Calculated properties

At the WC level, rhombohedral LaFeO3 in R-3c (at 6 GPa) shows a largest spin moment on one atom of 3.474 μB. When LaFeO3 (orthorhombic perovskite, Pnma) at ambient pressure is measured, the ordered moment is 3.9 μB (for Fe).
According to PBEsol, rock salt potassium fluoride (+2% (001) biaxial strain, out-of-plane dimension fixed) has a computed band gap of 5.91 eV. Measurements on unstrained KF (rocksalt, Fm-3m) find a band gap of 10.7 eV.
According to r2SCAN, TaRu2Al in P4/mmm, tetragonal has a lowest optical phonon at the zone centre (negative if imaginary) of 149.1 cm⁻¹, a resistivity from phonons at 300 K (in the basal plane) of 15.76 μΩ cm, a resistivity from phonons at 300 K (along c) of 5.583 μΩ cm, an electron-phonon coupling constant λ of 0.062 and an electrons' mean free path at 300 K of 74.95 nm.
At the rev-vdW-DF2 level, a 2D sheet of ordered SnS0.5Se0.5 in P2_1/m, monoclinic (1L) shows a cleavage energy of 0.48 J/m².